Calculated properties

Task: estimate the r2SCAN+rVV10 result for ordered Hf₀.₅Zr₀.₅Se₀.₅S₂.₅ [Pm, No. 6].
Answer: volume 21 Å³/atom

Task: estimate the PBEsol result for GeBiSbS₄ [I4̄m2, No. 119].
Answer: volume 23 Å³/atom

Task: estimate the GFN1-xTB (tight binding) result for Ge2SiC [P-4m2] (-1.5% biaxial strain in the (001) plane).
Answer: volume 18 Å³/atom

Q: What does HSE06 give for AlGaGeO₅ [C2/c, No. 15]?
A: The volume is 11 Å³/atom.

Task: estimate the r2SCAN result for WMoCSi [Pmm2].
Answer: volume 13 Å³/atom

Task: estimate the SCAN result for theta-tantalum nitride [P6̄m2, No. 187].
Answer: volume 11 Å³/atom
In experiments on it, the volume is 10.78 Å³/atom (diffraction).

Q: What does PBE give for InNaSe₂ [R3̄m, No. 166]?
A: The volume is 25 Å³/atom.
Experimentally, it has a volume of 23.79 Å³/atom (diffraction).

Q: What does r2SCAN give for BiAg₂HoTe₄ [Pm, No. 6]?
A: The volume is 32 Å³/atom.

Q: What does r2SCAN give for CuCa₃H₈ [P4/mmm, No. 123]?
A: The volume is 10 Å³/atom.

Task: estimate the LDA result for NaCl-type lithium hydride.
Answer: volume 7 Å³/atom
Measurements on it find a volume of 8.16 Å³/atom (diffraction).

Q: What does PET-OMAD-S (machine-learned potential) give for rutile magnesium fluoride [P4₂/mnm, No. 136] (pressurized to 6 GPa)?
A: The volume is 10 Å³/atom.
In the lab, MgF2 (P42/mnm) at ambient pressure shows a volume of 10.87 Å³/atom (diffraction).

Task: estimate the CHGNet 0.3.0 (machine-learned potential) result for B2 YMg (+1.6% [110] uniaxial strain).
Answer: volume 28 Å³/atom
Experimentally, unstrained YMg (Pm-3m) has a volume of 27.20 Å³/atom (diffraction).

Q: What does PBEsol give for purple plague (AuAl₂) (pressurized to 2.5 GPa)?
A: The volume is 18 Å³/atom.
Measurements on AuAl2 (Fm-3m) at ambient pressure find a volume of 18.00 Å³/atom (diffraction).

Task: estimate the r2SCAN result for WCl6 [R-3].
Answer: volume 28 Å³/atom
In experiments on WCl6 (R-3), the volume is 25.50 Å³/atom (diffraction).

Task: estimate the r2SCAN result for Rh₃SbTe₃ [Cm, No. 8].
Answer: volume 22 Å³/atom

Q: What does r2SCAN+rVV10 give for PdNa₂K₂H₄ [Cmcm, No. 63]?
A: The volume is 18 Å³/atom.

Task: estimate the r2SCAN result for lithium peroxide [C2/m, No. 12].
Answer: volume 9 Å³/atom
In the lab, Li2O2 (P63/mmc) shows a volume of 8.37 Å³/atom (diffraction).

Q: What does r2SCAN give for BiAgBa [P6₃/mmc, No. 194]?
A: The volume is 34 Å³/atom.
As measured, it has a volume of 32.39 Å³/atom (diffraction).

Task: estimate the PBE result for gamma-magnesium silver antimonide.
Answer: volume 24 Å³/atom
In the lab, MgAgSb (I-4c2) shows a volume of 22.27 Å³/atom (diffraction).

Task: estimate the r2SCAN result for rubidium triborate [I4̄, No. 82].
Answer: volume 12 Å³/atom
In the lab, RbB3O5 (P212121) shows a volume of 12.75 Å³/atom (diffraction).

Q: What does r2SCANh give for Be₂ZnN₂ [P4₂/nmc, No. 137]?
A: The volume is 8 Å³/atom.

Task: estimate the r2SCAN result for Th₂SbN₂ [I4/mmm, No. 139].
Answer: volume 23 Å³/atom
In the lab, it shows a volume of 22.25 Å³/atom (diffraction).

Q: What does rigid-ion Morse (force field) give for titanium orthosilicate [I4̄m2, No. 119] (+2.4% [110] uniaxial strain)?
A: The volume is 10 Å³/atom.

Task: estimate the r2SCAN result for CaYRh2 [P4/mmm].
Answer: volume 20 Å³/atom